DFT results

Formula	Space group	Case	experimental value	Method	Remark	Result
NaCrSeS	R3m, No. 160	at T = 600 K	-	r²SCAN	-	lattice contribution to the thermal conductivity parallel to a 4.0 W/(m K); κ_lat (b axis) 4.0 W/(m K); lattice thermal conductivity along the c axis 1.2 W/(m K)
Sm2CoScO6	P21/c	Co vacancy, in the growth that favours it most	-	r²SCAN with HSE06 band edges	further charges may be stable	defect formation energy with E_F halfway between the VBM and CBM 3.03 eV
LiBaYCl6	P-31c, No. 163	-	-	r²SCAN+rVV10	-	E(VB) − E(VB−1) 0.00 eV
Mn2SbBi	R-3m, No. 166	-	-	SOGGA	-	formation energy 0.31 eV per atom
Ca4Al6O13	I-43m	O 1s core level, reference: IrO2, in space group 136	-	r²SCAN	-	E_B referred to the valence-band maximum (VBM) 528.14 eV; binding energy shift ΔE_B -1.86 eV; initial-state contribution to the core-level shift -4.56 eV; core-level shift due to final-state effects 2.70 eV
C2H6Zn	P2_1/c, No. 14	at 6 GPa	C2H6Zn (P21/c): a = 7.457 Å (single crystal, 150 K, single-crystal X-ray diffraction, on the paper's own axes)	HSE06+D3	-	a-axis lattice constant 3.502 Å; length of lattice vector b 6.355 Å; unit-cell edge length c 6.658 Å; D_calc 2.427 g/cm³; average distance from each atom to its closest neighbor 1.181 Å; shortest Zn–neighbor distance in the first coordination shell 1.925 Å
InSb2Se	R3m, No. 160	-	-	r²SCAN+rVV10	-	λ at the reflectance dip 410 nm; dip reflectance 48 %
NaBa2ReN4	P2_1/m, No. 11	-	-	r²SCAN	-	C44 35.4 GPa; C55 30.5 GPa; C66 13.5 GPa; C15 -4.3 GPa; C25 -4.7 GPa; C35 -20.1 GPa
ordered ZnTe0.5Se0.5	P3m1, No. 156	V_Zn, 1a site (0, 0, 0), most favorable growth conditions for the defect	-	r²SCAN+rVV10 with HSE06 band edges	further charges may be stable	defect formation energy with E_F halfway between the VBM and CBM 0.76 eV
Sr2ScGaS5	Cmc2_1, No. 36	Pm_Sr, 4a site (0, 0.13, 0.36), most favorable growth conditions for the defect	-	r²SCAN with HSE06 band edges	further charges may be stable	defect formation energy with E_F halfway between the VBM and CBM -0.47 eV
Pt2Ni3	I4/mmm	-	-	rev-vdW-DF2+SOC	-	net magnetic moment μ 0.44 μB/atom
Rb2AuBr5	I4mm	-	-	r²SCAN+rVV10	-	electron density-of-states effective mass 3.2 mₑ; effective density of states for electrons at T = 300 K 1.5e+20 cm⁻³; spacing of the two lowest CBs 2.54 eV; effective mass of a hole (m*_h) 1.1 mₑ; density of states effective mass of holes 4.5 mₑ; effective density of states in the valence band at 300 K 2.4e+20 cm⁻³
ZnRh2Se4	Fd-3m, No. 227	Mn_Rh	-	HSE	-	trap level E_t − E_v (+1/0) 0.23 eV; trap depth E_c − E_t (+1/0) 1.11 eV; trap level E_t − E_v (0/−1) 0.60 eV; trap depth E_c − E_t (0/−1) 0.73 eV
Mg2TiIn4	I4/mmm	-	-	linear response in PBEsol	-	electron-phonon coupling constant λ 0.26
LaPaPt2Ge2	P-3m1, No. 164	-	-	r²SCAN	-	principal component of the electric field gradient at the lanthanum site -0.69 ×10²¹ V/m²; lanthanum electric field gradient (EFG) asymmetry parameter 0.00; La quadrupolar coupling constant C_Q (absolute value) 3.43 MHz; La NQR frequency ν_NQR (highest line) 0.736 MHz; germanium electric field gradient (EFG) asymmetry parameter 0.00
GaSbCl6	P21/c	-	-	r²SCAN+rVV10	-	principal component of the electric field gradient at the gallium site -5.06 ×10²¹ V/m²; gallium electric field gradient (EFG) asymmetry parameter 0.36; Ga quadrupolar coupling constant C_Q (absolute value) 20.9 MHz; Ga NQR frequency ν_NQR (highest line) 10.7 MHz; principal component of the electric field gradient at the antimony site 31.8 ×10²¹ V/m²; antimony electric field gradient (EFG) asymmetry parameter 0.98
HfNb2C	Cmmm	-	-	r²SCAN, from the optical spectrum	-	Drude plasma frequency 4.11 eV
P6_3/mmc WSe2(0001) with a P6_3/mmc SrCuAs(0001) overlayer	-	-	-	r²SCAN+rVV10	-	interfacial work of separation 0.60 J m⁻²; shortest film–substrate distance 3.10 Å; interface dipole -2.24 eV
Mg4Nb2O9	P6_3/m, No. 176	-	-	r²SCAN	-	calculated lowest direct bandgap 4.498 eV
SrAu3In6	P21/m	-	-	r²SCAN	-	average volume per atom 24.3 Å³/atom
vertical PtSeS/SnSb2Te4 heterostructure of monolayers	-	-	-	HSE06 with r²SCAN's spin-orbit shift	-	calculated band gap E_g of SnSb2Te4 0.585 eV; calculated band gap E_g of PtSeS 2.11 eV
Zr4Mn3Rh	P4/mmm, No. 123	-	-	PBEsol+DMFT	-	quasiparticle mass enhancement 1/Z 2.729
NaFeAlH6	P312, No. 149	neutral F_i, 72-atom simulation cell	-	GGA-PBEsol	-	calculated largest E_g near the Fermi energy 1.191 eV; calculated electronic gap between occupied and empty levels 0.000 eV
α-CaSiO3	C2/c, No. 15	-	volume = 13.28 Å³/atom (diffraction)	r²SCAN	-	average volume per atom 13.2 Å³/atom
CsLaCdO3	P21/m	-	-	r²SCAN shifted to the HSE06 gap	-	direct absorption onset at α = 1 μm⁻¹ 3.78 eV; calculated onset energy in excess of the band gap E_g 0.21 eV; direct absorption onset at α = 10 μm⁻¹ 4.38 eV; α_direct at λ = 589 nm 0.00 per μm; ideal solar cell efficiency for a 0.5 μm thick absorber with direct absorption only 0.5 %
CrTiGeO6	P42nm	-	-	r²SCAN+U shifted to the HSE06 gap	-	n_o(589 nm) 3.02; refractive index at 589 nm for light polarized along c 3.15
MgZn2Te3	Cc, No. 9	Te_Zn, Wyck. 4a, frac. coords. 0.0 0.25 0.5	-	HSE	-	trap level E_t − E_v (+2/+1) 0.21 eV; trap depth E_c − E_t (+2/+1) 2.37 eV; trap level E_t − E_v (+1/0) 0.59 eV; trap depth E_c − E_t (+1/0) 2.00 eV; trap level E_t − E_v (0/−1) 1.57 eV; trap depth E_c − E_t (0/−1) 1.01 eV
Fe5Co4Ni	P4/m	-	-	MEAM (force field)	-	bulk modulus B_0 209 GPa
LaPtZn2Ga	Imm2, No. 44	-	-	r²SCAN	-	Ga quadrupolar coupling constant C_Q (absolute value) 16.9 MHz; Ga NQR frequency ν_NQR (highest line) 9.19 MHz
Zn3CdS2Se2	R-3m, No. 166	-	-	GGA-PBEsol	-	D(E) averaged from about 0.2 eV below to about 0.2 eV above E_F 0.246 states/eV per atom
BaAu2P2	I4/mmm	-	-	r²SCAN	without LO-TO splitting	top zone-centre optical mode 340 cm⁻¹
K3HgF7	Cm	-	-	HSE	-	calculated direct gap E_g^dir 1.47 eV; calculated band gap including spin-orbit coupling 1.36 eV